Computed values

crystal; space group; case; measured; functional; remark; result
CaV(BO3)2; P-1; -; -; r2SCAN+U; -; "B/G ratio 2.30; longitudinal speed of sound 7.89 km s⁻¹; shear wave velocity 4.14 km s⁻¹; Debye velocity 4.63 km s⁻¹; characteristic Debye temperature Θ 635 K; κ_L,min 1.9 W m-1 K-1"
LiPaGeS4; Imma; -; -; r2SCAN meta-GGA; -; E_form -1.3 eV atom⁻¹
MgIn2Al; I-4m2; -; -; r2SCAN meta-GGA; -; "interband ε_2 at 0.5 eV 111; interband ε_2 at 0.75 eV 77; interband ε_2 at 1 eV 85; interband ε_2 at 1.25 eV 60; interband ε_2 at 1.5 eV 51; interband ε_2 at 2 eV 17"
ZrZnGa; P63/mmc; -; -; r2SCAN meta-GGA; -; bulk modulus 121 GPa
SrCu2SiSe2Te2; C2; -; -; DFT (PBEsol); -; CBM effective mass 0.38 m_e
thortveitite-type Mn2As2O7; -; -; a = 6.745, b = 8.756, c = 4.8 Å (295 K, X-ray diffraction, on the paper's own axes); DFT (PBEsol); not the ground state; "unit cell dimension a 6.683 Å; b 8.720 Å; cell length c 4.835 Å; density ρ 4.490 g/cc; average nearest-neighbor distance 1.772 Å; lattice parameter β (conventional cell) 102.6 °"
scandium silicide (Sc2Si); P6_3/mmc; -; -; DFT (PBEsol); -; density of states within about 0.2 eV of the Fermi energy 1.334 states/eV per atom
La2BC; C2/m; (401)-oriented surface; -; r2SCAN meta-GGA; -; surface energy γ 0.6 J/m2
bixbyite In2O3; -; interstitial Br diffusion, q = +1; -; RPA+ on HSE06's orbitals; this method missed its lab check; migration barrier in all three dimensions 1.18 eV
LaSF; R-3m; -; -; DFT (PBEsol); -; "lowest ω_opt(Γ) (< 0 if imaginary) 34.81 cm^-1; isotropic average of the lattice thermal conductivity tensor at 300 K 4.330 W m-1 K-1; basal-plane (⊥ c) lattice thermal conductivity at T = 300 K 4.756 W m-1 K-1; κ_L along the c axis at 300 K 3.478 W m-1 K-1; isotopically pure lattice thermal conductivity κ_pure at 300 K, averaged over x, y and z 4.334 W m-1 K-1"
P-3m1 BaMg2P2(10-11) on Pnma TaVO5(100); -; -; -; r2SCAN+rVV10; -; "work of interfacial separation 0.431 J/m2; shortest nearest-neighbour distance across the interface 1.98 Å"
magnesium platinum arsenide (MgPt7As2); I4/mmm; -; -; r2SCAN meta-GGA; -; resistivity × MFP, worst axis 14.2 ×10⁻¹⁶ Ω m²
SrNb4O6(001) [P4/mmm]/BaHfN2(001) [P4/nmm] interface; -; -; -; r2SCAN+rVV10 with HSE06 band edges; this method failed a lab check: a barrier's change between two metals on one substrate; "electron injection barrier 0.34 eV; hole injection barrier 1.80 eV"
barium bismuth antimonide (Ba2BiSb2); P4/mbm; -; -; r2SCAN+rVV10; -; "EFG V_zz (Ba) 5.64 ×10²¹ V/m²; asymmetry parameter η of the Ba EFG tensor 0.06; unsigned quadrupole coupling constant (QCC) of Ba 32.2 MHz; maximum barium nuclear quadrupole resonance (NQR) frequency 16.1 MHz; EFG V_zz (Bi) -111 ×10²¹ V/m²; asymmetry parameter η of the Bi EFG tensor 0.00"
Na2CoTeO6; Cc; -; -; r2SCAN+U; -; E_form -1.5 eV atom⁻¹
BaBiO2(NO3); Cm; -; -; r2SCAN meta-GGA; -; "switching energy barrier ΔE (upper limit) 649 meV atom⁻¹; upper bound on the ideal switching field 280 MV/cm; energy of the nonpolar reference structure relative to the polar phase 649 meV atom⁻¹"